Simulation summary

Mo3Nb (P2/m) by r2SCAN => cell volume per atom 16 Å³ per atom
sodium hexafluoroantimonate (NaSbF6) (Fm-3m) by PBEsol => cell volume per atom 19 Å³ per atom; vs lab value: volume = 17.13 Å³/atom (diffraction)
Au2Li (Fd-3m) by r2SCAN => cell volume per atom 19 Å³ per atom
CdLaNaAs2 (Cmc2_1) by r2SCAN+rVV10 => cell volume per atom 24 Å³ per atom